At the PET-OMAD-S (machine-learned potential) level, InGa5BSb7 [R3m] (remark: without LO-TO splitting) shows a maximum zone-center phonon frequency (no LO-TO splitting) of 527 cm-1.
According to MACE-MPA-0 (machine-learned potential), ordered TaPdGe0.5Si0.5 [Pmc21] (remark: without LO-TO splitting) has a maximum zone-center phonon frequency (no LO-TO splitting) of 375 cm-1.
According to r2SCAN, ordered Ge0.4375Si0.5625 [Pm] (remark: without LO-TO splitting) has a maximum zone-center phonon frequency (no LO-TO splitting) of 491 cm-1.
At the HSE06+D3 level, Xe [P63/mmc] (at 4.5 gigapascals) (remark: without LO-TO splitting) shows a maximum zone-center phonon frequency (no LO-TO splitting) of 94 cm-1.
According to EAM (force field), NiAgCu3 [R3m] (remark: without LO-TO splitting) has a maximum zone-center phonon frequency (no LO-TO splitting) of 258 cm-1.
At the PBEsol level, K2WF6 [P-62m] (remark: without LO-TO splitting) shows a maximum zone-center phonon frequency (no LO-TO splitting) of 525 cm-1.
According to PET-OMat-S (machine-learned potential), Cr3NbZr2N6 [P3m1] (remark: without LO-TO splitting) has a maximum zone-center phonon frequency (no LO-TO splitting) of 556 cm-1.
According to PBEsol, NbWRu6Si4 [I4/mmm] (at 6 gigapascals) (remark: without LO-TO splitting) has a maximum zone-center phonon frequency (no LO-TO splitting) of 433 cm-1.
At the PET-OMAD-S (machine-learned potential) level, Sc2Zn [Pnma] (remark: without LO-TO splitting) shows a maximum zone-center phonon frequency (no LO-TO splitting) of 255 cm-1.
At the r2SCAN level, RbLiSi2Te3 [R3c] (remark: without LO-TO splitting) shows a maximum zone-center phonon frequency (no LO-TO splitting) of 338 cm-1.
At the r2SCAN+rVV10 level, KHCO3 [P21/c] (remark: without LO-TO splitting) shows a maximum zone-center phonon frequency (no LO-TO splitting) of 2980 cm-1.
According to PET-OMAD-S (machine-learned potential), MgLa2Al [Fm-3m] (using the MgY2Al cell parameters) (remark: without LO-TO splitting) has a maximum zone-center phonon frequency (no LO-TO splitting) of 241 cm-1.
According to PET-OMat-S+D3(BJ) (machine-learned potential), Na2H11PO8 [Pmn21] (+3% [100] uniaxial strain) (remark: without LO-TO splitting) has a maximum zone-center phonon frequency (no LO-TO splitting) of 3503 cm-1.
According to r2SCAN+U, SrVSiO5 [C2/c] (remark: has imaginary modes; without LO-TO splitting) has a maximum zone-center phonon frequency (no LO-TO splitting) of 958 cm-1.
At the MACE-MPA-0 (machine-learned potential) level, Sc2Se [P63mc] (remark: without LO-TO splitting) shows a maximum zone-center phonon frequency (no LO-TO splitting) of 221 cm-1.
According to SevenNet-l3i5 (machine-learned potential), Ni2AgCuIn2 [P3m1] (-2% biaxial strain in the (11-20) plane) (remark: without LO-TO splitting) has a maximum zone-center phonon frequency (no LO-TO splitting) of 204 cm-1.
According to SevenNet-l3i5 (machine-learned potential), SrRuRhP2 [I-4m2] (remark: without LO-TO splitting) has a maximum zone-center phonon frequency (no LO-TO splitting) of 376 cm-1.
At the r2SCAN level, Ag3BO3 [R-3c] (remark: without LO-TO splitting) shows a maximum zone-center phonon frequency (no LO-TO splitting) of 1238 cm-1.
At the PET-OMat-S (machine-learned potential) level, Sr2ZrFeO6 [Fm-3m] (remark: without LO-TO splitting) shows a maximum zone-center phonon frequency (no LO-TO splitting) of 804 cm-1.
At the PET-OMat-S+D3(BJ) (machine-learned potential) level, Mn2CoAl [F-43m] (remark: without LO-TO splitting) shows a maximum zone-center phonon frequency (no LO-TO splitting) of 379 cm-1.
At the r2SCAN level, LuInO3 [P63cm] (remark: without LO-TO splitting) shows a maximum zone-center phonon frequency (no LO-TO splitting) of 645 cm-1.
According to PBEsol, Ag3AlGa2O6 [C2/m] (+2% [001] uniaxial strain) (remark: without LO-TO splitting) has a maximum zone-center phonon frequency (no LO-TO splitting) of 652 cm-1.
At the rVV10 level, VPtS3Te [P3m1] (on the lattice of SnPtS3Te) (remark: without LO-TO splitting) shows a maximum zone-center phonon frequency (no LO-TO splitting) of 301 cm-1.
At the PBEsol level, PbSnZn2Te4 [P3m1] (remark: without LO-TO splitting) shows a maximum zone-center phonon frequency (no LO-TO splitting) of 190 cm-1.
According to r2SCAN, ordered Ga0.2Al0.8P [I-4] (remark: without LO-TO splitting) has a maximum zone-center phonon frequency (no LO-TO splitting) of 441 cm-1.
At the PBEsol level, Mg2TlAl2 [P2/m] (remark: without LO-TO splitting) shows a maximum zone-center phonon frequency (no LO-TO splitting) of 347 cm-1.
At the r2SCAN level, Sr3Ga3Ge2TaO14 [P321] (remark: without LO-TO splitting) shows a maximum zone-center phonon frequency (no LO-TO splitting) of 831 cm-1.
According to MACE-MPA-0+D3(BJ) (machine-learned potential), Ca3BSbO3 [P63/mmc] (remark: without LO-TO splitting) has a maximum zone-center phonon frequency (no LO-TO splitting) of 1248 cm-1.
According to r2SCAN, CsKNaP [P-3m1] (remark: without LO-TO splitting) has a maximum zone-center phonon frequency (no LO-TO splitting) of 182 cm-1.
According to r2SCAN, ordered Cd0.25Hg0.25Zn0.5Se [P-42m] ([110]–[001] shear strain: +1.5%) (remark: without LO-TO splitting) has a maximum zone-center phonon frequency (no LO-TO splitting) of 198 cm-1.
As measured, Dy(OH)3 (P63/m) has a highest zone-centre phonon of 3600 cm⁻¹ (powder, Raman). According to r2SCAN, hexagonal Dy(OH)3 (remark: without LO-TO splitting) has a maximum zone-center phonon frequency (no LO-TO splitting) of 3797 cm-1.
At the r2SCANh level, ZnIn2SnO6 [Ibca] (remark: without LO-TO splitting) shows a maximum zone-center phonon frequency (no LO-TO splitting) of 681 cm-1.